First-principles data

Formula, Symmetry, System, measured, Theory, Remark, Computed bandgap [eV]
SrGa2.5Al1.5O7, "C2/c, monoclinic", disordered solid solution, -, DFT-HSE06, -, 4.8
intermetallic NiCu3, "P63/mmc, hexagonal", -, "Cu0.75Ni0.25 (alloy, Fm-3m): band gap 0 eV (metallic, no gap)", DFT-r2SCAN, -, 0.0
CdGdAsO, "P4/nmm, tetragonal", lattice parameters set to GdZnAsO values, -, DFT-HSE06, "doubtful: the k-points may have missed a band edge, or a crossing of bands", 1.9
lapieite (NiCuSbS3), -, "+1% biaxial strain parallel to (001), zero out-of-plane strain", -, DFT-HSE06, -, 1.5
Bi3SbO2S4, "Cm, monoclinic", -, -, sX-LDA, -, 1.7
filled skutterudite Os4CeP12, -, -, "optical gap 0.3 eV (filled skutterudite, optical)", DFT-HSE06, -, 0.1
intermetallic HfZrMo4, "F-43m, cubic", -, -, DFT-r2SCAN, -, 0.0
MoMgSrBaO6, "F-43m, cubic", -, -, DFT-r2SCAN, -, 2.5
C30H22Co2N4O10, P-1, -, -, DFT-HSE06, -, 3.2
C11H10N2O2, "Cc, monoclinic", -, -, r²SCAN+rVV10, -, 3.3
BeHgMnTe3 (beryllium mercury manganese telluride), "Imm2, orthorhombic", -, -, DFT-PBEsol, not the ground state, 0.0
intermetallic BaIrZnAl2, "P4/mmm, tetragonal", -, -, DFT-r2SCAN, -, 0.0
SrZrSb2 (strontium zirconium antimonide), "R3m, rhombohedral", -, -, r²SCAN+rVV10, -, 0.0
RbScSe2O6, "P63mc, hexagonal", -, "optical gap 4.9 eV (298 K, UV-vis diffuse reflectance)", r²SCANh, -, 5.7
CsLaZnS3 (cesium lanthanum zinc sulfide), "Cmcm, orthorhombic", -, -, DFT-HSE06, -, 3.7
Sr2NpO2N2, I4/mmm, -, -, DFT-HSE06, -, 1.8
SrCaZn2F8 (strontium calcium zinc fluoride), "I-4, tetragonal", -, -, DFT-HSE06, -, 7.6
TiSe2 (titanium selenide), "P63mc, hexagonal", -, "TiSe2 (1T, normal state (1x1x1), P-3m1): band gap 0.08 eV (300 K, ARPES)", DFT-HSE06, -, 0.0
Dy4BIBr4, "C2/m, monoclinic", -, -, DFT-HSE06, 4f levels left out, 0.0
Cs3AgMn2Br8 (cesium silver manganese bromide), "P-3m1, trigonal", -, -, r²SCAN+U+rVV10, -, 3.0
Ba3SiBr2, "C2/m, monoclinic", -, -, DFT-HSE06, -, 0.5
Ba3FeUS6 (barium iron uranium sulfide), "R-3c, rhombohedral", -, -, r²SCAN+rVV10, -, 0.5
Ca2CuO3 (calcium copper oxide), "Immm, orthorhombic", -, band gap 1.7 eV (electron spectroscopy), r²SCANh, -, 2.7
calcite-type GaBO3, -, uniaxial strain ε = -0.8% along [0001], -, HSE06@PBE, -, 6.1
intermetallic La6Mg5Bi, "Cmmm, orthorhombic", -, -, DFT-r2SCAN, -, 0.0
LaScTa2O8, C2, -2% biaxial strain in the (100) plane, -, TASK, -, 4.8
Rb3CdH5, I4/mcm, -, -, HISS, -, 4.6
NbTeOF7, "Cm, monoclinic", -, -, DFT-HSE06, -, 5.8
Aurivillius-phase Ta2Bi2CaO9, "Cmc21, orthorhombic", -, -, G0W0 with spin-orbit coupling, -, 4.6
SrZnGe2O6, R-3, -, -, DFT-r2SCAN, -, 3.5
AsO2, "Im-3m, cubic", -, -, TASK, -, 0.0
CoAuS2 (cobalt gold sulfide), "P63/mmc, hexagonal", -, -, DFT-HSE06, -, 1.3